Q: What does HSE06+D3 give for As2S3 (#2) (uniaxially strained by +1.5% along [010])?
A: The V/N is 25.9 Å³/atom.
Experiment gives unstrained As2S3 (P-1) a volume of 24.42 Å³/atom (diffraction).

Task: estimate the vdW-DF-cx result for 1T-NbS2.
Answer: V/N 18.6 Å³/atom